* trigonal Cd3HgZn2Te6 (space group P3m1, #156): Stillinger-Weber (force field) (remark: without LO-TO splitting) maximum zone-center phonon frequency (no LO-TO splitting) 263 1/cm
* monoclinic La4SiSbS2 (space group P2/m, #10): r2SCAN+rVV10 product of resistivity and electron mean free path along the least favourable axis 31.7 ×10⁻¹⁶ Ω m²
* monoclinic Na3La2PuSe6 (space group C2/m, #12): r2SCAN+rVV10 total magnetic moment per atom 0.42 μB/atom
* Ag2AuGeSe4 (space group I-4): r2SCAN+rVV10 lightness in the CIE L*a*b* color space 53, CIELAB a* (+ red, − green) 6, b* (CIELAB color) -3, metric chroma C*ab 7
* monoclinic Na2BeB2O5 (space group C2/c, #15), B-on-Be antisite: r2SCAN with HSE06 band edges no. of unpaired electrons for defect charge +1 0.00, no. of unpaired electrons for defect charge 0 1, no. of unpaired electrons for defect charge -1 0.00
* ZrGa2-type TiAl2, external pressure of 3 GPa: PBEsol average DOS within approximately ±0.2 eV of the Fermi level 0.434 states/eV per atom
* C14 MgIr2, (10-10) surface: r2SCAN work function Φ 4.19 eV
* YZnGe (space group P63/mmc): r2SCAN formation energy from the elements -0.78 eV per atom
* YAg (space group Pm-3m): PBEsol cell volume per atom 23.0 A^3/atom; vs measured: volume 23.70 Å³/atom (diffraction)
* cubic MgZn3Se4 (space group P-43m, #215), Cr atom occupying a Mg lattice site: HSE06 zero-phonon line (ZPL) for electron capture at q = +1 2.02 eV, reorganization energy for electron capture by the q = +1 defect 0.37 eV, average phonon energy ⟨ħω⟩ for electron trapping at a defect of charge +1 24 meV, lower bound to the Huang-Rhys S factor for electron capture at a centre in charge state +1 15.6, classical energy barrier to non-radiative electron capture by the defect in charge state +1 1.84 eV, free-to-bound emission peak (radiative electron capture, initial q = +1) 1.65 eV
* Ag4InBi (space group F-43m): PBEsol bulk elastic modulus 87 GPa
* tetragonal CuGaS2(101) with a hexagonal CaP(10-10) overlayer: r2SCAN+rVV10 work of separation 1.16 J m⁻², smallest cross-interface atomic separation 2.17 Å, interface dipole potential -2.41 eV
* CsKNpCl6 (space group P-31c): r2SCAN+rVV10 Np–Cl nearest-neighbor distance 2.61 Å, K–Cl nearest-neighbor distance 3.16 Å, Cs–Cl nearest-neighbor distance 3.49 Å
* monoclinic NaBiGeS3 (space group P21/m, #11): r2SCAN+rVV10 energy above the convex hull 82 meV atom⁻¹, cohesive energy 3.45 eV per atom, density ρ 4.40 g/cm³, DFT+SOC formation energy -0.560 eV per atom
* orthorhombic Ac3AlTe6 (space group P21212, #18): r2SCAN bulk elastic modulus 41 GPa
* hexagonal La10Ga3Bi3 (space group P-62m, #189): r2SCAN La–La nearest-neighbor distance 3.07 Å, La–Ga nearest-neighbor distance 3.21 Å, La–Bi nearest-neighbor distance 3.24 Å
* orthorhombic FeS (space group Cmme, #67): r2SCAN+rVV10 electron effective mass m* 1.50 m₀
* cubic AgSc5S8 (space group F-43m, #216), absolute temperature 300 K: r2SCAN lattice thermal conductivity 3.0 W/m·K, monoisotopic lattice thermal conductivity 3.1 W/m·K, lattice thermal conductivity of a polycrystal with 100 nm grains 1.8 W/m·K, thermal diffusivity of the lattice 1.8 mm²/s, constant-volume volumetric heat capacity ρc_v 1.70 MJ/(m³ K), heat-capacity-weighted anharmonic linewidth (% of frequency) 1.7
* C2/m Al2O3(100) on P63/mmc MgMoN2(10-12): r2SCAN+rVV10 with HSE06 band edges ΔEv (Al2O3 relative to MgMoN2) -3.34 eV, ΔEc (Al2O3 relative to MgMoN2) 2.02 eV
* triclinic Rb4BeO3 (space group P-1, #2): r2SCAN electric field gradient Vzz at Be 1.24 ×10²¹ V/m², asymmetry parameter of the electric field gradient at Be 0.04, abs(CQ) for Be 1.59 MHz, highest ν_NQR(Be) 0.796 MHz
* hexagonal NbS2 (space group P-6m2, #187), +1.5% shear deformation between [11-20] and [1-100]: r2SCAN+D3(BJ) average nearest-neighbor distance 2.465 Å, min. S–1NN distance 2.462 Å, maximum distance from S to its first-shell neighbors 2.478 Å
* Fd-3m Si(111) on P-6m2 InSe(0001): r2SCAN+rVV10 with HSE06 band edges ΔEv (Si relative to InSe) -0.617 eV, ΔEc (Si relative to InSe) -0.602 eV
* wurtzite-derived Mg2SbN3, Sb-on-N antisite, site 8b, x/a = 0.16, y/b = 0.17, z/c = 0.39: r2SCAN with HSE06 band edges (remark: further charges may be stable) no. of unpaired electrons for defect charge +4 0.00, no. of unpaired electrons for defect charge +3 1, no. of unpaired electrons for defect charge +2 0.00, no. of unpaired electrons for defect charge +1 1, no. of unpaired electrons for defect charge 0 0.00
* tetragonal Ti3VNi12 (space group P4/mmm, #123): r2SCAN total magnetic moment per atom 0.08 μB/atom
* Mg0.0625Cd0.0625Zn0.875O/ZnO heterojunction, pseudomorphic on ZnO(0001): HSE06+SOC (remark: this method failed a lab check: barrier for holes) ΔEv (Mg0.0625Cd0.0625Zn0.875O relative to ZnO) -0.021 eV
* monoclinic V2Te3Se (space group C2/m, #12): r2SCAN+rVV10 local magnetic moment on Se -0.12 μB
* tetragonal NpOs2Si2 (space group I4/mmm, #139): LDA cell volume per atom 15.9 A^3/atom
* hexagonal Ba5Ca (space group P-62m, #189): SevenNet-0 (machine-learned potential) formation energy from the elements -0.04 eV per atom
* orthorhombic CaLaPtSi3 (space group Fmmm, #69): r2SCAN Si 3p orbital occupancy per atom 3.1, centre of gravity of the occupied Si 3p states with respect to the Fermi energy -3.14 eV
* orthorhombic HfPd5Au6 (space group Immm, #71): r2SCAN reflectivity (450 nm) 55 %, reflectivity (550 nm) 55 %, reflectivity (633 nm) 60 %, reflectivity (650 nm) 60 %
* CuAlTe2 (space group I-42d), (101) surface, ending in Cu over Te, from the bulk band edges: HSE06 surface IP 5.33 eV
* tetragonal KLiAgSbS4 (space group I-4, #82), (001) surface: r2SCAN+rVV10 surface energy σ 0.40 J m⁻²